The measured first electron affinity of arsenic is 78 kJ/mol. Selenium's first electron affinity is 195 kJ/mol. What is the first electron affinity of bromine? It is 325 kJ/mol. What is the first electron affinity of krypton? It is zero or negative, since the atom doesn't bind an extra electron. The first electron affinity of the rubidium atom is 47 kJ/mol. Tables give the first electron affinity of strontium as 5.0 kJ/mol.